Q: What does HSE06 hybrid DFT give for ordered Cd$_{0.8}$Zn$_{0.2}$Se$_{0.6}$S$_{0.2}$Te$_{0.2}$ (#5) (C2 ordering, 40% unlike pairs)?
A: The relative energy vs. the Imm2 ordering with 40% heteroatomic pairs is -0.275 meV/atom.

Task: estimate the r2SCAN meta-GGA result for Mn$_4$S$_2$Te$_3$Zn (#160).
Answer: net magnetization 2.0 μB/atom

Task: estimate the DD-RSH-CAM result for BrLiO$_2$ (#138) (+1.2% (001) biaxial strain).
Answer: theoretical minimum direct band gap 5.075 eV

Q: What does r2SCAN meta-GGA give for MgO$_5$Ti$_2$ (#36) (at T = 300 K)?
A: The a-axis κ$_{ph}$ within one 100 nm crystallite is 5.2 W/m·K, the b-axis lattice thermal conductivity of a single 100 nm grain is 3.2 W/m·K and the lattice thermal conductivity along the c axis within a single 100 nm grain is 4.1 W/m·K.

Q: What does r²SCAN+U+rVV10 give for Cl$_3$CoRb (#194)?
A: The bulk elastic modulus is 24 GPa.

Q: What does DFT (PBEsol) give for AlN$_2$Ta$_2$Ti (#129)?
A: The minimum optical phonon frequency ω$_{min}$ at the Γ point (imaginary modes negative) is 55.30 1/cm.

Task: estimate the DFT (PBEsol) result for ordered Sn$_{0.25}$Si$_{0.75}$O$_2$ (#5) (+1.5% (001) biaxial strain) (remark: doubtful).
Answer: orientationally averaged effective hole mass (harmonic average) 4.919 m₀

Experimentally, K2H2P2O7 (phase not stated) has a formation enthalpy of -2815.8 kJ/mol (298 K).
Task: estimate the r2SCAN meta-GGA result for K$_6$P$_6$O$_{18}$·3H$_2$O (#11).
Answer: enthalpy of formation -2.1 eV/atom

Q: What does r²SCAN+rVV10 give for Ag$_2$BaS$_4$Zr (#23)?
A: The energy above the ground-state hull is 71 meV/atom, the crystal binding energy relative to isolated atoms is 4.68 eV/atom and the ρ is 4.81 g cm⁻³.

Q: What does r²SCAN with spin–orbit coupling give for holes in Sm3AlC (Pm-3m) (remark: The undoped crystal's own electrons and holes change the coefficient by 10 μV/K or more up to 10²⁰ per cm³ at 300 K, up to 10²¹ at 600 K and up to 10²¹ at 900 K, and the second set's often at heavier doping and lower temperature too. Those values hang on the overlap, and on giving electrons and holes the same relaxation time. r2SCAN can close a real gap)?
A: The peak τ-scaled power factor σS²/τ at room temperature is 14 ×10¹⁰ W/(m K² s), the peak τ-scaled power factor σS²/τ at 600 K is 32 ×10¹⁰ W/(m K² s) and the peak τ-scaled power factor σS²/τ at 900 K is 32 ×10¹⁰ W/(m K² s).

Q: What does r²SCAN+rVV10 give for CsSn$_6$Te$_8$ (#71)?
A: The theoretical energy gap is 0.0 eV.

Q: What does PET-OMat-S (machine-learned potential) give for AuGaNi$_2$ (#123) (+2.4% (001) biaxial strain)?
A: The minimum optical phonon frequency ω$_{min}$ at the Γ point (imaginary modes negative) is 76.39 1/cm.

Task: estimate the r²SCAN with spin–orbit coupling result for holes in Ba$_2$F$_6$Mg (#139) (remark: The holes are so heavy that they may hop rather than move in bands, which the calculation assumes).
Answer: Seebeck coefficient (1e+18 cm⁻³ doping, 600 K) 867 μV/K, Seebeck coefficient (1e+19 cm⁻³ doping, 600 K) 669 μV/K, Seebeck coefficient (1e+20 cm⁻³ doping, 600 K) 470 μV/K and Seebeck coefficient (1e+21 cm⁻³ doping, 600 K) 271 μV/K

Q: What does HSE06 hybrid DFT give for MgSe$_2$V (#12)?
A: The enthalpy of formation is -1.4 eV/atom.

Q: What does r2SCAN meta-GGA give for P$_4$Ru$_4$Zr$_3$ (#71)?
A: The electric field gradient V$_{zz}$ at Ru is 1.44 ×10²¹ V/m², the asymmetry parameter η of the Ru EFG tensor is 1, the size of the Ru NMR quadrupolar coupling C$_Q$ is 16.0 MHz and the highest NQR transition frequency for Ru is 4.23 MHz.

Task: estimate the r2SCAN meta-GGA result for BaMgO$_6$PdPt (#162).
Answer: atomic volume 15 Å³/atom

Q: What does HSE06 hybrid DFT give for O$_{10}$Sr$_7$Y$_2$ (#166)?
A: The theoretical E$_g$ (direct) is 5.02 eV.

Task: estimate the r²SCAN+U+rVV10 result for CdCu$_2$O$_4$(211) surface (#88).
Answer: WF 6.2 eV

Task: estimate the r2SCAN meta-GGA result for FLaO$_4$Te (#12).
Answer: phonon free energy at 50 K 57 meV/atom, phonon free energy at 100 K 54 meV/atom, phonon free energy at 200 K 39 meV/atom, phonon free energy at 298 K 15 meV/atom, phonon free energy at 600 K -95 meV/atom and phonon free energy at 1000 K -296 meV/atom

Q: What does r²SCAN+U give for Ba$_2$Cr$_2$F$_{11}$Tl (#139)?
A: The d$_{NN}$(Cr–F) is 1.89 Å, the d$_{NN}$(Ba–F) is 2.77 Å and the d$_{NN}$(Tl–F) is 3.04 Å.

Task: estimate the DD-RSH-CAM result for a vacant antimony site in Mg$_2$Sb$_2$Sr (#164) (remark: further charges may be stable).
Answer: donor level (+1/0) above E$_v$ 1.59 eV and donor level (+1/0) below E$_c$ 0.02 eV

Q: What does HSE06 with spin–orbit coupling give for holes in CaZrV2O8 (I-4m2)?
A: The Seebeck coefficient (1e+18 cm⁻³ doping, 900 K) is 853 μV/K, the Seebeck coefficient (1e+19 cm⁻³ doping, 900 K) is 655 μV/K, the Seebeck coefficient (1e+20 cm⁻³ doping, 900 K) is 457 μV/K and the Seebeck coefficient (1e+21 cm⁻³ doping, 900 K) is 263 μV/K.

Measurements on CrSb2 (Pnnm) find an ordered moment of 1.94 μB (marcasite, for Cr, neutron diffraction).
Task: estimate the LAK result for CrSb$_2$ (#58).
Answer: μ$_{spin}$(Cr) 3.32 μB

Task: estimate the r²SCAN+rVV10 result for CH on ZrSSe (remark: unreliable, as it has next to no gap).
Answer: interlayer binding energy 13.9 meV/Å^2, vertical distance between the layers 2.77 Å and dipole-induced potential step at the interface -0.491 eV

Q: What does r²SCAN+U give for KO$_8$PuV$_2$ (#12)?
A: The spontaneous magnetization is 0.17 T.

Q: What does r2SCAN meta-GGA give for AlCa$_3$N$_3$ (#14)?
A: The pressure derivative of the highest mode frequency is 6.9 cm-1/GPa, the mode Grüneisen parameter of the highest-frequency phonon is 1.00, the minimum Grüneisen coefficient of vibrational modes with wavenumbers of at least 50 cm-1 is 0.1 and the bulk modulus is 102 GPa.

Task: estimate the DFT-LDA result for ZrGe (Cmcm) (-1.5% biaxial strain in the (001) plane).
Answer: minimum optical phonon frequency ω$_{min}$ at the Γ point (imaginary modes negative) 109.4 1/cm

Measurements on Na (Im-3m) find a bulk modulus of 6.4 GPa (298 K).
Task: estimate the r²SCAN+D3 result for Na (#229).
Answer: bulk elastic modulus 8 GPa

Task: estimate the HSE06 hybrid DFT result for Pb$_2$Se$_4$SnZn (#10).
Answer: enthalpy of formation -0.5 eV/atom

Q: What does r2SCAN meta-GGA give for ScTaZn4 (P63mc)?
A: The DOS within ~0.4 eV of E$_F$ is 0.927 states/eV per atom, the G$_H$ is 68.76 GPa, the Young's modulus (Voigt–Reuss–Hill average) is 173.8 GPa, the C$_{11}$ is 216.6 GPa, the C$_{12}$ is 81.67 GPa and the C$_{13}$ is 72.96 GPa.

Q: What does a dielectric-dependent hybrid with spin–orbit coupling give for the CaHfO$_3$/Ba$_{0.5}$Sr$_{0.5}$Hf$_{0.25}$Sn$_{0.75}$O$_3$ interface on Ba$_{0.5}$Sr$_{0.5}$Hf$_{0.25}$Sn$_{0.75}$O$_3$(001) (remark: this method failed a lab check: barrier for electrons)?
A: The conduction band offset (Ba$_{0.5}$Sr$_{0.5}$Hf$_{0.25}$Sn$_{0.75}$O$_3$ relative to CaHfO$_3$) is -1.746 eV.

Q: What does r2SCAN meta-GGA give for BiGa$_2$Pd$_9$ (#123)?
A: The atomic volume is 15 Å³/atom.